Simulation summary

Hf2MnSr3O9 (P-3m1)
functional: r2SCAN+U
volume: 13 Å³ per atom

Bi2Sr2Te5 (P-3m1), at 300 kelvin
functional: r2SCAN+rVV10
cubic forces at classical thermal displacements percent of harmonic: 21
four phonon percent of heat carrying phonons scattering: 8
tunnelling percent of conductivity: 8

Cs3CrF6 (C2/m)
functional: r2SCAN+U
mean Bader charge (Cs): 0.92 e
mean Bader charge (Cr): 2.05 e
mean Bader charge (F): -0.80 e

ZrSc3N3 (I-43m)
functional: r2SCAN meta-GGA
states at the Fermi level per eV per atom of its element (Sc 3d): 0.42
states at the Fermi level per eV per atom of its element (Zr 4d): 0.90
states at the Fermi level per eV per atom of its element (N 2p): 0.052

Sc4ON3 (Cmmm)
functional: r2SCAN meta-GGA
spin polarisation of the current, negative for the minority spin: 0.00 %
lowest plasma frequency of any direction: 4.76 eV
highest plasma frequency of any direction: 4.89 eV
resistivity times mean free path: 16.5 10⁻¹⁶ Ω m²
resistivity times mean free path, along the best axis: 16.1 10⁻¹⁶ Ω m²
resistivity times mean free path, along the worst axis: 17.2 10⁻¹⁶ Ω m²

delafossite CuInO2 (R-3m), +1.2% shear strain between [11-20] and [1-100]
functional: HISS
remark: without LO-TO splitting
top optical phonon: 705 cm⁻¹
lab value: unstrained CuInO2 (3-layer polytype, R-3m): highest zone-centre phonon 678 cm⁻¹ (powder, Raman)

hexagonal close-packed osmium
functional: B3LYP
volume: 14 Å³ per atom
lab value: volume 13.98 Å³/atom (diffraction)

Th2AsON (P3m1)
functional: r2SCAN meta-GGA
bulk modulus: 135 GPa

MgBe2Te3 (Cmc21)
functional: HSE06 hybrid DFT
computed band gap: 3.2 eV

PbLa10S16 (P-4)
functional: r2SCAN meta-GGA
energy of formation: -2.4 eV per atom

IrLi2CuH6 (P-3m1)
functional: DFT-LDA
lowest optical phonon at the zone centre (negative if imaginary): -67.81 cm⁻¹

GaScCu2O4 (P-3m1)
functional: HSE06 hybrid DFT
computed band gap: 2.5 eV

clinopyroxene NiCaGe2O6
functional: r2SCAN+U
mean electron mass: 0.39 electron masses

Fe4Al3 (I4/mmm)
functional: GGA-PBEsol
bulk modulus: 133 GPa

Pt2Rh3Co3 (Pmm2)
functional: GGA-PBEsol
volume: 13 Å³ per atom

Li2PdI6 (P-31m)
functional: r2SCAN+rVV10
volume: 32 Å³ per atom